Simulation summary

HSE06 gives ordered Na0.5Li0.5InI2 (P2/m) a calculated minimum direct energy gap of 2.81 eV, a calculated Eg (with SOC) of 2.05 eV and a calculated direct gap Eg,dir with spin-orbit coupling included of 2.70 eV. SCAN predicts that SrPdO3 (P63/mmc) has a mean atomic volume of 13.5 A^3/atom. r²SCAN gives Ca3Ce2HfN6 (C2/m) a Bader partial charge averaged over Ca sites of 1.45 e, a Bader partial charge averaged over Ce sites of 1.98 e, a Bader partial charge averaged over Hf sites of 2.35 e and a Bader partial charge averaged over N sites of -1.78 e. r²SCAN gives a (100)-oriented surface of γ-BaO6P2 (O termination above O and Ba, from the bulk band edges) a CBM depth below vacuum of 0.91 eV. r2SCAN+rVV10 gives Cl6In2Nb (P21/c) an E(VB) − E(VB−1) in the spin channel of the valence-band maximum of 0.00 eV. r2SCAN with HSE06 band edges gives amorphous hafnium oxide with a crystalline Re3Ir metal gate (remark: a learned potential made the glass; doubtful) a p-type barrier height of 3.506 eV. r²SCAN gives Hf3O12Sc4 (P-1) an E above hull of 15 meV atom⁻¹, an atomization energy per atom of 7.46 eV atom⁻¹, a mass density of 6.83 g cm⁻³ and an E_form (SOC) of -3.814 eV atom⁻¹. HSE06 gives As2InK2Na (Ibam) a high-frequency dielectric constant of 6.47, a refractive index (RI) of 2.54, a birefringence Δn of 0.423, a sub-bandgap reflectance of 0.190 and an electronic polarisability of 26.6 Å³ per formula unit. r²SCAN predicts that Bi2O6PdZr (C2) has a calculated minimum direct energy gap of 1.56 eV and a calculated Eg (with SOC) of 1.33 eV. r²SCAN gives IrSi2Y6 (P-62m) a ΔEf of -0.67 eV atom⁻¹. GGA-PBEsol gives GaAlNP (R3m) (at 6 GPa) a frequency of the lowest Γ-point optical mode (negative values denote imaginary frequencies) of 110.7 1/cm. LDA gives AsRh (P63/mmc) a mean atomic volume of 15.7 A^3/atom. When AsRh (Pnma) is measured, the volume is 15.09 Å³/atom (diffraction). WC gives a (110)-oriented surface of HfO4W (I41md) (9.6 Å film) a CBM depth below vacuum of 4.10 eV. r²SCAN predicts that Ga3In4Zn (C2/m) has a maximum ρλ over the transport axes of 12.4 ×10⁻¹⁶ Ω m². r²SCAN gives AsBiSc4Se2 (P2/m) a Re εr at 633 nm wavelength of 5.5 and an Im(ε) at 633 nm of 9.1. r²SCAN gives Nb3Rh7 (Cmmm) a shear modulus of 124 GPa and an E of 321 GPa. r²SCAN predicts that B2CCeIr2 (I4/mmm) has a magnetization M of 0.00 μB/atom. r²SCAN predicts that CsPTeO5 (P-1) has a calculated band gap Eg of 4.50 eV. r2SCAN+SOC gives electron transport in 1T-Se2Zr (P-3m1) (remark: The undoped crystal's own electrons and holes change the coefficient by 10 μV/K or more up to 10¹⁹ per cm³ at 600 K and up to 10¹⁹ at 900 K, and the second set's often at heavier doping and lower temperature too. Those values hang on the gap, and on giving electrons and holes the same relaxation time. r2SCAN usually makes a gap too narrow. HSE06 gives these bands a gap of 0.80 eV) a maximum S²σ/τ at room temperature of 21 ×10¹⁰ W/(m K² s), a maximum S²σ/τ at 600 K of 62 ×10¹⁰ W/(m K² s) and a maximum S²σ/τ at 900 K of 100 ×10¹⁰ W/(m K² s). AM05 gives ordered Ba0.5Ca0.5Y2O4 (F-43m) an average electron effective mass of 0.46 m₀. MVS predicts that ordered In0.25Ga0.75P0.5As0.5 (R3m) (+2.25% shear strain between [0001] and [1-100]) has a calculated band gap Eg of 1.40 eV. r²SCAN predicts that morinite (NaCa2Al2(PO4)2(OH)F4·2H2O) has a shear modulus of 47.8 GPa, an E of 120 GPa, a transverse contraction ratio of 0.26, a mass density of 2.99 g cm⁻³, an incompressibility K of 82.0 GPa and a universal elastic anisotropy index of 0.11. As measured, it has a density of 2.962 g/cm³ (morinite). LDA predicts that the neutral Se vacancy in CS4Se3Y8 (R-3m) (32-atom cell) has a N(E) within ~0.4 eV of EF of 0.375 states/eV per atom. r2SCAN+U predicts that Cr2Mn3NbO24P6 (P1) has a magnetization M of 0.00 μB/atom. r²SCAN predicts that CaGeHg (P63mc) has a solar absorptivity of the opaque material of 45 %, a visible light transmittance of a 10 nm film of 11 %, a bandwidth of hyperbolic dispersion of 0.00 eV and a mean imaginary dielectric constant ε₂ due to interband transitions at wavelengths of 800 to 2500 nm of 12. r²SCAN predicts that CuNbRhRu (Pmmm) has a Nb–Ru nearest-neighbor distance of 2.65 Å and a Rh–Cu nearest-neighbor distance of 2.65 Å. r²SCAN predicts that Pd3PtIn (P-1) has a N(EF) of 0.48 per eV per atom. r2SCAN+rVV10 predicts that SeSi2 (Cmcm) (at 300 K) has a lattice contribution to the thermal conductivity along a within one grain of size 100 nm of 18 W m-1 K-1, a lattice thermal conductivity κL of an individual 100 nm crystallite along the b axis of 0.84 W m-1 K-1 and a single-grain lattice thermal conductivity κl (c axis, 100 nm grain) of 17 W m-1 K-1. r²SCAN gives CScSnZr2 (P4/mmm) a Re εr at 633 nm wavelength of 5.6 and an Im(ε) at 633 nm of 21. r²SCAN gives a dilute Si solute in WC-type NbN (P-6m2) (remark: it replaces Nb; with a chemical potential of -1.63 eV for the replaced atom) a solution energy relative to the elemental solute of 2.89 eV. r²SCAN predicts that YCrSb3 (Pbcm) has an occupation n_5p per Sb atom of 3.5 and an EF-referenced center of mass of the occupied Sb 5p partial DOS of -3.11 eV. HSE06 predicts that a defect pair of a C substitutional on O and a Sr substitutional on Hf in monoclinic HfO2 (remark: C_O–Sr_Hf(+4) may not be converged; the host may rearrange around C_O(+6); C_O(+6) may not be converged; the host may rearrange around Sr_Hf(+2)) has a binding energy of the complex (Fermi level at the host's own trapped hole's level, isolated defects minus complex) of 0.40 eV.